DFT results

Calculations on free holes in Ag6GeO4(SO4) (I41/amd, No. 141) with r2SCAN + SOC (remark: The undoped crystal's own electrons and holes change the coefficient by 10 μV/K or more up to 10²⁰ per cm³ at 300 K, up to 10²⁰ at 600 K and up to 10²¹ at 900 K, and the second set's often at heavier doping and lower temperature too. Those values, of which some even have their sign reversed, hang on the gap, and on giving electrons and holes the same relaxation time. r2SCAN can close a real gap. HSE06 gives these bands a gap of 0.78 eV) yield a Seebeck coefficient S at T = 900 K and doping concentration 1e+18 cm⁻³ of -79 μV K⁻¹, a Seebeck coefficient S at T = 900 K and doping concentration 1e+19 cm⁻³ of -75 μV K⁻¹, a Seebeck coefficient S at T = 900 K and doping concentration 1e+20 cm⁻³ of -35 μV K⁻¹ and a Seebeck coefficient S at T = 900 K and doping concentration 1e+21 cm⁻³ of 74 μV K⁻¹.
Calculations on CsKHgTe (F-43m, No. 216) with r2SCAN yield a hole eff. mass (directional harmonic avg.) of 0.904 m0.
With HSE03, we obtain for Ti3AlC (Pm-3m) (+1.2% biaxial strain in the (001) plane) a volume per atom of 14.6 A^3/atom.
With r2SCAN+rVV10, we obtain for FrCmSe4 (P4/nbm, No. 125) a largest local spin moment inside an integration sphere of 6.80 Bohr magnetons.
In the lab, RbLiBr2 (Cmcm) shows a volume of 31.56 Å³/atom (diffraction). Calculations on RbLiBr2 (Immm) with PBEsol yield a volume per atom of 30.6 A^3/atom.
Experiment gives Yb2MgS4 (Fd-3m) a band gap of 2.5 eV (cubic). With HSE06, we obtain for Yb2MgS4 thiospinel a theoretical bandgap of 2.24 eV.
Calculations on KCuPaTe3 (Cmcm, No. 63) with r2SCAN+rVV10 yield a largest local spin moment inside an integration sphere of 1.07 Bohr magnetons.
Calculations on La4Mg (I4/m, No. 87) with r2SCAN yield an unscreened free-carrier plasma energy ħω_p of 3.46 eV, a minimum unscreened plasma energy over polarizations of 3.30 eV, a lowest plasmon excitation energy of 9.98 eV, a −Re(ε)/Im(ε) at a wavelength of 633 nm of 0.88, an absorptance averaged over the solar spectrum in the opaque limit of 27 % and a T_vis of a 10 nm film of 22 %.
With r2SCAN, we obtain for NaBaAgH4 (P3m1, No. 156) a formation energy from the elements of -0.32 eV per atom.
Calculations on perovskite CdVO3 (Pnma, No. 62) with r2SCAN+U yield a volume per atom of 10.7 A^3/atom.
With r2SCAN, we obtain for K3Na2CuF9 (P21/m, No. 11) a formation energy from the elements of -2.49 eV per atom.
Calculations on AlSiTe (R-3m, No. 166) with r2SCAN+rVV10 yield an energy above the convex hull of 0.0 meV/atom, a cohesion energy of 3.98 eV per atom, a crystallographic density D_x of 3.73 g/cc and a SOC-corrected formation energy of -0.288 eV per atom.
Experiment gives PbMoO4 (I41/a) a thermal conductivity of 1.5 W/(m K) (same along a and c) and a thermal conductivity of 1.5 W/(m K) (along c). With Boltzmann equation in PET-MAD, on a structure that the potential relaxed and DFT didn't, we obtain for PbMoO4 (lead molybdenum oxide) (P21/c, No. 14) (temperature: 300) a proportion of lattice thermal conductivity due to interband phonon tunnelling at 300 K (Boltzmann transport, machine-learned interatomic potential) of 29.97 %, a relative contribution of four-phonon processes to the scattering of heat-carrying modes at 300 K, from the Boltzmann transport equation with a machine-learned potential of 12.4 %, a κ-weighted median phonon MFP (MLIP, BTE, 300 K) of 5.4 nm, a κ_ph(300 K) along a from Boltzmann transport with a machine-learned force field of 0.59 W m⁻¹ K⁻¹, a MLIP-based phonon thermal conductivity in the b direction at 300 K from Boltzmann transport theory of 1.29 W m⁻¹ K⁻¹ and a c-axis phonon thermal conductivity κ_ph at T = 300 K (Boltzmann transport equation, MLFF) of 1.08 W m⁻¹ K⁻¹.
With HSE06 + SOC, we obtain for electrons in Cu2CdGeSe2S2 (C2) a Seebeck coefficient S at T = 600 K and doping concentration 1e+18 cm⁻³ of -338 μV K⁻¹, a Seebeck coefficient S at T = 600 K and doping concentration 1e+19 cm⁻³ of -156 μV K⁻¹ and a Seebeck coefficient S at T = 600 K and doping concentration 1e+20 cm⁻³ of -61 μV K⁻¹.
Experiment gives Ir3Li (Imm2) a volume of 13.57 Å³/atom (diffraction). Calculations on Ir3Li (P4/mmm, No. 123) with PBEsol yield a volume per atom of 13.5 A^3/atom.
Calculations on La2YCu3O6 (C2/m, No. 12) with optB86b-vdW (remark: doubtful: it includes the strain energy of another functional's geometry) yield an energy relative to the composition-weighted average of LaCuO2 and YCuO2 in their R-3m forms of 7.535 meV/atom.
Calculations on LuTiO3Cl (C2/m, No. 12) with r2SCAN yield an effective hole mass 4° away from the [10−1] direction of 1.4 m0, a hole effective mass along b of 3.5 m0 and an effective hole mass 2° away from the [101] direction of 3.7 m0.
With r2SCAN, we obtain for a (0001)-oriented Fe2Ir3 surface (R-3m, No. 166) (10.6 Å film) an E_surf of 1.82 J/m².
With r2SCAN+U, we obtain for BaNiNpO6 (C2) a formation energy from the elements of -2.40 eV per atom.
With r2SCAN+U+rVV10, we obtain for CsCrPuCl6 (C2, No. 5) a magnitude of the spin contribution to the chromium magnetic moment in the presence of SOC of 3.44 Bohr magnetons and a magnitude of the spin contribution to the plutonium magnetic moment in the presence of SOC of 4.52 Bohr magnetons.
Calculations on ScCoIrB2 (I-4m2, No. 119) with r2SCAN yield a Sc 3d orbital occupancy per atom of 1.8, an occupied Sc 3d band center relative to the Fermi level of -2.86 eV, a Co 3d orbital occupancy per atom of 7.9, an occupied Co 3d band center relative to the Fermi level of -1.82 eV, an Ir 5d orbital occupancy per atom of 7.8 and an occupied Ir 5d band center relative to the Fermi level of -4.06 eV.
With r2SCAN, we obtain for CdZn5S4Se2 (P3m1, No. 156) a static dielectric constant of 9.0.
With r2SCAN, we obtain for GaTiTaO6 (P42nm, No. 102) a volume per atom of 10.7 A^3/atom.
With HSEsol, we obtain for Ba8Bi8AuCl39 (P2, No. 3) a formation energy from the elements of -1.68 eV per atom.
Calculations on Sr2Pd3AsP2 (Immm, No. 71) with r2SCAN yield a real part ε_1 of the complex permittivity for 633 nm light of 0.68 and an imaginary relative permittivity (2nk) at 633 nm of 10.
With r2SCAN, we obtain for PrNiB2 (Amm2) (remark: not the ground state) a volume per atom of 14.8 A^3/atom.
Calculations on Nb on Zr's site in Sr2ZrO4 (Pbam) with r2SCAN with HSE06 band edges yield a luminescence band width at 300 K for capture of a hole by the defect with charge 0 of 0.72 eV.
With r2SCAN with HSE06 band edges, we obtain for N_O in ordered CaHf0.5Zr0.5O3 (P21/c, No. 14) (site 4e at 0.14 0.2 0.44) (remark: further charges may be stable) an unpaired electron number in the q = +3 state of 2, an unpaired electron number in the q = +2 state of 1, an unpaired electron number in the q = 0 state of 1 and an unpaired electron number in the q = -1 state of 0.00.
Calculations on electrons in alpha-SnS (Pnma) with HSE06 + SOC yield a maximum PF/τ at 900 K with a Seebeck coefficient of at least 100 μV/K in magnitude of 19 ×10¹⁰ W/(m K² s).
Calculations on RuSe2 (ruthenium diselenide) (Pa-3, No. 205) with PBEsol yield a bulk modulus B of 161 GPa.
Calculations on GaAl2P2N (Imm2, No. 44) with PBEsol (remark: doubtful) yield a static dielectric constant of 13.6.
Calculations on Ca8Pd2Sb (C2/m, No. 12) with r2SCAN yield a nearest-neighbour Ca–Pd distance of 2.98 angstrom and a nearest-neighbour Ca–Sb distance of 3.28 angstrom.